DFT results

CeLaTeF₄ (P6₃mc, #186)
functional: a learned potential, quasi-harmonic to first order, at constant pressure, on a structure that the potential relaxed and DFT didn't
heat capacity at constant pressure at 300 K by a learned potential: 161.7 J/(mol K)

InPdTb (P6̄2m, #189)
functional: a learned potential, quasi-harmonic to first order, at constant pressure, on a structure that the potential relaxed and DFT didn't
heat capacity at constant pressure at 300 K by a learned potential: 74.4 J/(mol K)

CoSi3P4 (I-42m)
functional: a learned potential, quasi-harmonic to first order, at constant pressure, on a structure that the potential relaxed and DFT didn't
heat capacity at constant pressure at 300 K by a learned potential: 163.2 J/(mol K)

delafossite copper(I) chromite (CuCrO2)
functional: a learned potential, quasi-harmonic to first order, at constant pressure, on a structure that the potential relaxed and DFT didn't
heat capacity at constant pressure at 300 K by a learned potential: 74.4 J/(mol K)
experimental value: heat capacity 76.52 J/(mol K) (powder, 298.15 K, DSC and drop calorimetry)

half-Heusler PtScSb
functional: PET-OMAD, quasi-harmonic to first order, at constant pressure (on a structure that the potential relaxed and DFT didn't)
heat capacity at constant pressure at 300 K by a learned potential: 72.0 J/(mol K)

Mn₁₆O₃₁ (Fmm2, #42)
functional: a learned potential, quasi-harmonic to first order, at constant pressure, on a structure that the potential relaxed and DFT didn't
heat capacity at constant pressure at 300 K by a learned potential: 832 J/(mol K)

Ni₃Lu₂B₆ (Cmmm, #65)
functional: PET-OMat, quasi-harmonic to first order, at constant pressure, on a structure that the potential relaxed and DFT didn't
heat capacity at constant pressure at 300 K by a learned potential: 205 J/(mol K)

A15 SnZr₃
functional: a learned potential, quasi-harmonic to first order, at constant pressure, on a structure that the potential relaxed and DFT didn't
heat capacity at constant pressure at 300 K by a learned potential: 98.0 J/(mol K)

Ir₃Ti₂Zr₃N (P6₃/mcm, #193)
functional: a learned potential, quasi-harmonic to first order, at constant pressure, on a structure that the potential relaxed and DFT didn't
heat capacity at constant pressure at 300 K by a learned potential: 207.0 J/(mol K)

LiPd2Si2 (I4/mmm)
functional: PET-OMAD, quasi-harmonic to first order, at constant pressure (on a structure that the potential relaxed and DFT didn't)
heat capacity at constant pressure at 300 K by a learned potential: 115.5 J/(mol K)

Sn₃Zr₃Sc₂B (P6₃/mcm, #193)
functional: a learned potential, quasi-harmonic to first order, at constant pressure, on a structure that the potential relaxed and DFT didn't
heat capacity at constant pressure at 300 K by a learned potential: 207.0 J/(mol K)

KSi2N3 (Cmc21)
functional: a learned potential, quasi-harmonic to first order, at constant pressure, on a structure that the potential relaxed and DFT didn't
heat capacity at constant pressure at 300 K by a learned potential: 93.0 J/(mol K)

Zr4AsTe3 (P-6m2)
functional: PET-OMat, quasi-harmonic to first order, at constant pressure (on a structure that the potential relaxed and DFT didn't)
heat capacity at constant pressure at 300 K by a learned potential: 192.0 J/(mol K)

W₂TbSi₂C (P4/mmm, #123)
functional: PET-OMat, quasi-harmonic to first order, at constant pressure, on a structure that the potential relaxed and DFT didn't
heat capacity at constant pressure at 300 K by a learned potential: 130.8 J/(mol K)

CdAuYb (P6̄2m, #189)
functional: PET-OMat, quasi-harmonic to first order, at constant pressure (on a structure that the potential relaxed and DFT didn't)
heat capacity at constant pressure at 300 K by a learned potential: 75.0 J/(mol K)

PrBr₃ (praseodymium tribromide) (P6₃/m, #176)
functional: PET-OMat, quasi-harmonic to first order, at constant pressure (on a structure that the potential relaxed and DFT didn't)
heat capacity at constant pressure at 300 K by a learned potential: 101.2 J/(mol K)
experimental value: heat capacity 101.7 J/(mol K) (298.15 K)